Calculated properties

Compound; Symmetry; System; experiment; Theory; Remark; Result
Ba2ZnTeO6 (10-11) surface; R-3m, #166; top layer a half layer of Te, then ZnO2; -; DFT-r2SCAN; -; surface energy γ 1.3 J/m^2
CaZn2Sn2; P4/nmm, #129; -; -; DFT-r2SCAN; -; (ρλ)_max (worst transport axis) 141 ×10⁻¹⁶ Ω m²
B6As; R-3m, #166; -; "band gap = 3.2 eV; B6As (R-3m): smallest direct gap = 3.46 eV (film, room-temperature spectroscopic ellipsometry)"; DFT-HSE06; -; "calculated minimum direct band gap 3.55 eV; calculated electronic band gap Eg with SOC included 3.40 eV"
C10H6CaN4O4; I41/amd; -; -; DFT-HSE06; -; calculated VBM–CBM gap 4.6 eV
SrCaO2; R-3m; -; -; DFT-r2SCAN; -; "Sr-site Vzz -3.46 ×10²¹ V/m²; EFG asymmetry parameter η at the Sr site 0.00; absolute value of the nuclear quadrupole coupling constant of strontium 25.5 MHz; highest Sr NQR frequency 4.25 MHz; Ca-site Vzz 1.10 ×10²¹ V/m²; EFG asymmetry parameter η at the Ca site 0.00"
glassy Se55Ge45; -; -; -; r²SCAN+rVV10; "a learned potential made the glass; this method failed its lab check; its conductivities tend to be low"; harmonic (Allen-Feldman) thermal conductivity at 600 K 0.199 W m⁻¹ K⁻¹
YNiAl4Ge2; R-3m, #166; -; -; DFT-PBEsol; -; "near-Fermi-level density of states (DOS, window half-width ≈ 0.2 eV) 0.207 states/eV per atom; GH 59.32 GPa; VRH-averaged elastic modulus E 146.8 GPa; c11 178.3 GPa; c12 59.78 GPa; c13 49.35 GPa"
La2CoSi3; P6/mmm, #191; -; -; DFT-r2SCAN; -; (ρλ)_max (worst transport axis) 38.0 ×10⁻¹⁶ Ω m²
4H-SiC; -; K at the Si position, Wyckoff position 2a at (0, 0, 0), chemical potentials most favourable to the defect; -; r²SCAN with HSE06 band edges; -; "defect formation energy ΔHD,q (q = +1, EF = EV) 7.95 eV; defect formation energy ΔHD,q (q = 0, EF = EV) 9.22 eV; defect formation energy ΔHD,q (q = -1, EF = EV) 11.10 eV; defect formation energy ΔHD,q (q = -2, EF = EV) 13.34 eV; defect formation energy ΔHD,q (q = -3, EF = EV) 15.96 eV"
Sc7Cu2Se2; Imm2, #44; -; -; DFT-r2SCAN; -; "intraband plasma frequency 2.16 eV; √⟨v_F²⟩ 2.28 ×10⁵ m/s; ρλ 26.4 ×10⁻¹⁶ Ω m²; ħω_p,min 1.01 eV; maximum plasma energy ħω_p 3.41 eV; resistivity × MFP along the best axis 11.2 ×10⁻¹⁶ Ω m²"
NaLiNH; Pnma, #62; -; -; DFT-r2SCAN; -; "absolute value of the nuclear quadrupole coupling constant of lithium 0.409 MHz; highest Li NQR frequency 0.213 MHz; N-site Vzz 5.67 ×10²¹ V/m²; EFG asymmetry parameter η at the N site 0.38; absolute value of the nuclear quadrupole coupling constant of nitrogen 2.80 MHz; highest N NQR frequency 2.37 MHz"
ZnHOF; Cm; -; -; DFT-r2SCAN; -; "ε∞ (isotropic average) 2.576; long-wavelength index of refraction (isotropic average) 1.605"
Sc8As3PS4; R-3m; -; -; DFT-r2SCAN; -; "reflectance at a wavelength of 450 nm 31 %; reflectance at a wavelength of 550 nm 28 %; reflectance at a wavelength of 633 nm 24 %; reflectance at a wavelength of 650 nm 23 %"
BaScN3; Pm-3m, #221; -; -; DFT-r2SCAN; -; mean atomic volume 16 Å³/atom
Tl2CdMnBr6; R-3, #148; -; -; r²SCAN+U+rVV10; -; net magnetic moment μ 0.0 Bohr magnetons per atom
SrCa6Ir; C2/c, #15; -; -; DFT-r2SCAN; -; "shear modulus μ 9.6 GPa; Young's modulus E 24.0 GPa; Poisson's ratio 0.26; theoretical density 2.66 g/cm3; bulk modulus under hydrostatic loading 16.4 GPa; Ranganathan–Ostoja-Starzewski anisotropy index 0.36"
NaLi2AgIn2Ga2S8; C2, #5; -; -; DFT-r2SCAN; -; enthalpy of formation -1.0 eV/atom
InFeIr2; Fm-3m, #225; -; -; vdW-DF-C09; -; "near-Fermi-level density of states (DOS, window half-width ≈ 0.4 eV) 0.995 states/eV per atom; spin polarisation near the Fermi level -69.40 %; largest on-site spin moment 3.208 Bohr magnetons"
ZrTeSeS; P2_1/m, #11; 600 K; -; r²SCAN+rVV10; -; "50% thermal conductivity accumulation frequency 40 cm⁻¹; 90% thermal conductivity accumulation frequency 102 cm⁻¹"
ilmenite NiTiO3; R-3; -; -; DFT (LDA); the highest polar mode's; transverse optical phonon frequency at the Γ point 634 cm⁻¹
MnSbO4; Pnc2; -; -; r²SCAN+U shifted to the HSE06 gap; -; "refractive index n (λ → ∞) 2.20; electronic contribution to the dielectric constant 4.85; real part of the complex refractive index at 589 nm 2.47; Δn (long-wavelength limit) 0.170; Δn(589 nm) 0.506; E_onset (direct absorption, α = 1/μm) 2.19 eV"
NaLi2As; R3m, #160; -; -; SG4; -; minimum optical phonon frequency ω_min at the Γ point (imaginary modes negative) 107.8 cm⁻¹
LaIrPtP2; P4/nmm, #129; -; -; DFT-HSE06; -; calculated electronic band gap Eg with SOC included 0.00 eV
Sc5TiZn4; P4/mmm, #123; -; -; DFT-r2SCAN; -; "Ti-site Vzz -0.27 ×10²¹ V/m²; EFG asymmetry parameter η at the Ti site 0.00; absolute value of the nuclear quadrupole coupling constant of titanium 1.62 MHz; highest Ti NQR frequency 0.347 MHz"